Crystal, Space group, experimental value, Theory, Bulk modulus [GPa]
La₂GeN, Cmcm, -, r²SCAN, 77
B1 ScP, -, -, r²SCAN, 103
CaMgIr₄, F4̄3m, -, r²SCAN, 194
CaAuGa, Pnma, -, r²SCAN, 72
MgRhIrSn, F-43m, -, r²SCAN, 181
C₁₄H₁₅NOS, Pc, -, r2SCAN+rVV10, 13
Ba₅Pd₂Au, I4/mcm, -, r²SCAN, 24
Ca₁₁Sn(O₂)₆F₁₂, P1, -, r²SCAN, 89
Sr₅Ge₂, C2/c, -, r²SCAN, 23
CoAuZn2, P4/mmm, -, r²SCAN, 134
BaPdPtAu₃, P6̄m2, -, r²SCAN, 113
GaSe, Fm3̄m, "GaSe (P-6m2): bulk modulus 28.6 GPa (the Reuss average, which is a lower bound, from measured elastic constants)", r²SCAN, 66
Ti₆Os₅Cd, P4/mmm, -, r²SCAN, 209
LaRuSi3, I4mm, -, r²SCAN, 120
Cd₃Zn₃Te₃SSe₂, Cm, -, PET-OMat-S (machine-learned potential), 43
VZr₂NbO₈, Cmm2, -, PET-OMat-S (machine-learned potential), 189
Y₂InSe, R3̄m, -, r2SCAN+rVV10, 69
DyNbO4, C2/c, -, r²SCAN, 156
LaMgAl3, I-4m2, -, r²SCAN, 65
Y3Ir2Ge3, Cmcm, -, r²SCAN, 115
C12H18NiO4, P-1, -, r2SCAN+rVV10, 13
NbSI₂, C2, -, r2SCAN+D4, 20
holmium gallium garnet (Ho₃Ga₅O₁₂), -, -, r²SCAN, 181
Ti4CuN2, Cmcm, -, r²SCAN, 205